Simulation summary

Compound  Space group  System  lab value  Method  Remark  Result
Ag3S2Br2  C2/m  -  -  r2SCAN meta-GGA  -  volume 22.8 Å³ per atom
AgAlGeS4  I-4  +1% uniaxial strain along [001]  -  SCAN0  -  calculated smallest direct gap 4.297 eV; median energy of the optical transitions 7.848 eV
AuInSn  F-43m  -  -  r2SCAN meta-GGA  metallic, and in good metals electrons carry most of the heat  electronic thermal conductivity by Wiedemann Franz at 300 K 60 W/(m K); bulk over shear modulus 4.16; longitudinal sound speed 3.14 km/s; transverse sound speed 1.34 km/s; mean sound speed 1.51 km/s; Debye temperature 155 K; minimum lattice thermal conductivity 0.39 W/(m K)
ZrNiAl2  Cmcm  -  -  r2SCAN meta-GGA  -  permittivity at 633 nm (ε1) -0.02; permittivity at 633 nm (ε2) 22
Ba2CaPt7Al2  R-3m  -  -  r2SCAN meta-GGA  -  permittivity at 633 nm (ε1) -2.7; permittivity at 633 nm (ε2) 17
YTi2Ga4  I4/mmm  -  volume = 17.65 Å³/atom (diffraction)  r2SCAN meta-GGA  -  volume 17.7 Å³ per atom
Ta2RuB2  P4/mnc  -  -  r2SCAN meta-GGA  -  reflectance (450 nm) 50 %; reflectance (550 nm) 51 %; reflectance (633 nm) 52 %; reflectance (650 nm) 53 %
silver tetrathiophosphate  Pmn21  -  -  r2SCAN+rVV10  -  formation energy -0.25 eV per atom
L21 PrAg2In  -  -  -  r2SCAN meta-GGA  -  shear modulus 23.1 GPa; Young's modulus 63.1 GPa; Poisson ratio 0.36; density 8.66 g/cm³; hydrostatic bulk modulus 77.1 GPa; universal anisotropy index 0.41
NiV2S4  C2/m  (20-1) surface, ending in S over VS  -  r2SCAN meta-GGA  -  tensile surface stress averaged over directions 1.6 N/m
BaGaAs  C2/m  -  -  r2SCAN+rVV10  -  nearest neighbours (Ga–Ga) 2.40 Å; nearest neighbours (Ga–As) 2.48 Å; nearest neighbours (Ba–Ga) 3.36 Å
delafossite copper gallium oxide  R-3m  V_O defect  -  the study of a defect in HSE06 (with r2SCAN's lattice and size correction)  -  defect's donor level by HSE06, below the conduction-band bottom 1.84 eV; distance of the anion vacancy's deepest level from a band edge, by HSE06 0.63 eV
V2NiPd3  Pmm2  -  -  r2SCAN meta-GGA  -  plasma frequency 3.17 eV; rms Fermi velocity 2.96 ×10⁵ m/s; resistivity times mean free path 16.2 ×10⁻¹⁶ Ω m²; lowest plasma frequency 2.50 eV; highest plasma frequency 3.61 eV; resistivity times mean free path along best axis 13.9 ×10⁻¹⁶ Ω m²
MoNi  Pmma  in the MoIr lattice  -  r2SCAN meta-GGA  -  lowest optical phonon at the zone centre (negative if imaginary) 32.88 cm⁻¹
TiAuZnAl  Pmmm  -  -  r2SCAN meta-GGA  -  bulk modulus 129 GPa
Hf6PdIn2  P-62m  -  -  r2SCAN meta-GGA  -  nearest neighbours (Hf–Pd) 2.70 Å; nearest neighbours (Hf–In) 3.01 Å
yttrium monoxide  Fddd  -  -  r2SCAN meta-GGA  -  field gradient Vzz (Y) 15.7 ×10²¹ V/m²; field gradient's asymmetry (Y) 0.97; field gradient Vzz (O) -1.36 ×10²¹ V/m²; field gradient's asymmetry (O) 0.56; quadrupole coupling size (O) 0.845 MHz; highest NQR line (O) 0.240 MHz
BaSn2  Fd-3m  -  -  r2SCAN meta-GGA  -  calculated band gap 0.00 eV
CaCoGe  P4/nmm  -  -  HSE06 hybrid DFT  -  calculated band gap 0.00 eV
PaCr4C4  I4/m  -  -  r2SCAN meta-GGA  -  largest atomic moment 1.30 μB; magnetisation 0.00 T; size of the spin polarisation at Fermi level 0.00 %; lead of parallel spins over the best other order -8 meV per magnetic atom
I41/amd ZrSiO4(110) on Pm-3m BaSnO3(100)  -  -  -  r2SCAN+rVV10  -  work of separation 1.07 J/m²; shortest distance across 2.00 Å; interface dipole 1.52 eV
YbZnN  P4/nmm  -  -  r2SCAN meta-GGA  -  states at Fermi level with spin-orbit coupling 1.24 per eV per atom
SrMg4Ga2  Cmmm  -  -  r2SCAN meta-GGA  -  reflectance (450 nm) 64 %; reflectance (550 nm) 66 %; reflectance (633 nm) 67 %; reflectance (650 nm) 66 %
Mg4W2O9  C2/c  -  -  r2SCAN+U and HSE06  -  electronic permittivity 3.91; ionic permittivity 8.46; refractive index 1.98; birefringence 0.085; reflectance below the gap 0.108; electronic polarisability 18.9 Å³ per formula unit
I41md TaAs(103) on R-3 ZnTiO3(10-14)  -  -  -  r2SCAN+rVV10  this method failed a lab check: work of separation  work of separation 1.17 J/m²
orthorhombic scandium molybdate  -  -  -  r2SCAN shifted to the HSE06 gap  -  refractive index at 589 nm (along a) 1.90; refractive index at 589 nm (along b) 1.91; refractive index at 589 nm (along c) 1.90
non-crystalline (ZrO2)0.79(HfO2)0.21  -  -  -  r2SCAN+rVV10  a learned potential made the glass  density 6.32 g/cm³
LiAc2RuO6  P21/c  -  -  r2SCAN meta-GGA  -  volume 12.6 Å³ per atom
Zr2Pt2GeSi  R3m  -  -  SevenNet-0 (machine-learned potential)  -  formation energy -0.96 eV per atom
C32H36AsClNO4Rh  P1  -  -  r2SCAN+rVV10  -  energy above hull 195 meV/atom; cohesive energy 4.85 eV/atom; density 1.65 g/cm³
HfSi2C3  Pmm2  -  -  LAK  -  electron effective mass 0.38 electron masses
CaC2-type LuC2  I4/mmm  -  a = 3.563, c = 5.964 Å (CaC2 type, 297 K, neutron diffraction)  r2SCAN meta-GGA  -  lattice constant a 3.586 Å; lattice constant c 6.042 Å